formula  space group  method  result  observed
GaP3N6  I-42d  Boltzmann equation in r2SCAN  fraction of the phonon thermal conductivity carried by interband tunneling at 300 K (r2SCAN BTE) 1.21 %; ratio of κL in the most conductive direction to that in the least conductive at 300 K (Boltzmann transport, r²SCAN) 1.12; lattice thermal conductivity along the least conductive direction at 300 K (r2SCAN) 34.7 W/(m·K); average relative linewidth ⟨Γ/ω⟩ at 300 K from the r2SCAN phonon Boltzmann equation 0.45 %; average κL at 300 K (BTE, r2SCAN) 37.45 W/(m·K)  -
Rb2Sb4O11  C2/m  Boltzmann equation in r2SCAN  fraction of the phonon thermal conductivity carried by interband tunneling at 300 K (r2SCAN BTE) 16.13 %; r2SCAN anisotropy ratio (max/min) of the lattice thermal conductivity κL at 300 K 1.43; lattice thermal conductivity along the least conductive direction at 300 K (r2SCAN) 1.65 W/(m·K); mean fractional phonon linewidth ⟨Γ/ω⟩ at T = 300 K from r²SCAN 1.6 %; average κL at 300 K (BTE, r2SCAN) 2.02 W/(m·K)  -
RuGa2  Fddd  Boltzmann equation in r2SCAN  fraction of the phonon thermal conductivity carried by interband tunneling at 300 K (r2SCAN BTE) 3.44 %; ratio of κL in the most conductive direction to that in the least conductive at 300 K (Boltzmann transport, r²SCAN) 1.74; lattice thermal conductivity along the least conductive direction at 300 K (BTE, r2SCAN) 5.96 W/(m·K); average relative linewidth ⟨Γ/ω⟩ at 300 K from the r2SCAN phonon Boltzmann equation 1.14 %; r2SCAN direction-averaged lattice thermal conductivity κL at 300 K 7.5 W/(m·K)  thermal conductivity 7 W/(m K) (polycrystal, 95% dense, 295 K, laser flash)